{"compound": "Ca1 H12 Sr6", "space_group": "R-3", "method": "r²SCAN", "largest atomic moment [μB]": 0.03, "magnetisation [T]": 0.05, "size of the spin polarisation at Fermi level [%]": 36}
{"compound": "HgCr2Se4", "space_group": "Fd-3m", "measured": "ordered moment 3 μB (for Cr, 2 K, saturation magnetization per Cr ion), saturation moment per atom 0.806 μB (spinel)", "method": "r²SCAN", "largest atomic moment [μB]": 2.95, "magnetisation [T]": 0.44, "lead of parallel spins over the best other order [meV per magnetic atom]": 17}
{"compound": "Mo1 N4 Ti3", "space_group": "Pm-3m", "method": "HSE", "largest atomic moment [μB]": 0.77, "magnetisation [T]": 0.17}
{"compound": "O48 Sr24 Ta1 W7", "space_group": "P-1", "method": "r2SCANh", "remark": "the magnetic order is undecided", "largest atomic moment [μB]": 0.24, "magnetisation [T]": 0.01}
{"compound": "Ba2 Fe1 Mo2 O9 Sr1", "space_group": "P4mm", "method": "r²SCAN", "largest atomic moment [μB]": 3.69, "magnetisation [T]": 0.00, "size of the spin polarisation at Fermi level [%]": 0.00, "lead of parallel spins over the best other order [meV per magnetic atom]": -91.7}
{"compound": "In1 Ni2 O6 Sb1", "space_group": "R3", "measured": "ordered moment 1.89 μB (trigonal corundum-related Ni3TeO6 type, for Ni, 1.7 K, neutron powder diffraction)", "method": "r²SCAN", "largest atomic moment [μB]": 1.62, "magnetisation [T]": 0.00, "lead of parallel spins over the best other order [meV per magnetic atom]": -35}
{"compound": "Ni4Pd11CdSe2", "space_group": "P4/mmm", "method": "r²SCAN", "remark": "the magnetic order is undecided", "largest atomic moment [μB]": 0.97, "magnetisation [T]": 0.19, "size of the spin polarisation at Fermi level [%]": 39, "lead of parallel spins over the best other order [meV per magnetic atom]": 0.0}
{"compound": "B2 Fe7 Sc3", "space_group": "R-3m", "method": "r²SCAN", "largest atomic moment [μB]": 2.62, "magnetisation [T]": 0.97, "size of the spin polarisation at Fermi level [%]": 4, "lead of parallel spins over the best other order [meV per magnetic atom]": 20}
{"compound": "H7 Mn4", "space_group": "P2_1/m", "method": "r2SCAN+rVV10", "largest atomic moment [μB]": 3.71, "magnetisation [T]": 0.00, "lead of parallel spins over the best other order [meV per magnetic atom]": -238}
{"compound": "Co2GaAl", "space_group": "Fm-3m", "method": "r²SCAN", "largest atomic moment [μB]": 0.69, "magnetisation [T]": 0.00, "size of the spin polarisation at Fermi level [%]": 0.00, "lead of parallel spins over the best other order [meV per magnetic atom]": -33}
{"compound": "ordered Cs1.75K0.25TlMnBr3Cl3", "space_group": "Cm", "method": "r2SCAN+rVV10", "largest atomic moment [μB]": 4.25, "magnetisation [T]": 0.00, "lead of parallel spins over the best other order [meV per magnetic atom]": -50}
{"compound": "Cr1 F7 Re1", "space_group": "C222_1", "method": "r2SCAN+U+rVV10", "largest atomic moment [μB]": 2.44, "magnetisation [T]": 0.00, "lead of parallel spins over the best other order [meV per magnetic atom]": -15.3}
{"compound": "Mn1 N2 Rb1", "space_group": "Cmce", "method": "r²SCAN", "largest atomic moment [μB]": 1.00, "magnetisation [T]": 0.00, "size of the spin polarisation at Fermi level [%]": 0.00, "lead of parallel spins over the best other order [meV per magnetic atom]": -11}
{"compound": "FeOF", "space_group": "P42/m", "measured": "FeOF (P42/mnm): ordered moment 4.8 μB (for Fe, 4.2 K)", "method": "r2SCAN+U", "largest atomic moment [μB]": 3.88, "magnetisation [T]": 0.00, "lead of parallel spins over the best other order [meV per magnetic atom]": -213}
{"compound": "Y5Pd2Cu2", "space_group": "I4/mmm", "method": "r²SCAN", "remark": "the magnetic order is undecided", "largest atomic moment [μB]": 0.24, "magnetisation [T]": 0.07, "size of the spin polarisation at Fermi level [%]": 13, "lead of parallel spins over the best other order [meV per magnetic atom]": 5}
{"compound": "Cs2NiO3", "space_group": "Cmcm", "method": "HSE", "largest atomic moment [μB]": 1.98, "magnetisation [T]": 0.00}